First-principles data

With r2SCAN+rVV10, we obtain for Sr₈As₂Te₅ [R3̄m] a formation enthalpy of -1.79 eV/atom.
With HSE06 hybrid DFT, we obtain for TaVGe2Si2 [Amm2] (remark: doubtful: it includes the strain energy of another functional's geometry) a formation enthalpy of -0.25 eV/atom.
Calculations on PNO [P4̄] with DFT (PBEsol) yield a formation enthalpy of -1.17 eV/atom. When PNO (alloy, I-42d) is measured, the formation enthalpy is -371.7 kJ/mol (298 K, high-temperature solution calorimetry in sodium molybdate melt).
With r2SCAN meta-GGA, we obtain for 15R-zinc sulfide [R3m] a formation enthalpy of -0.98 eV/atom. Measurements on ZnS (phase not stated) find a formation enthalpy of -206 kJ/mol (298 K).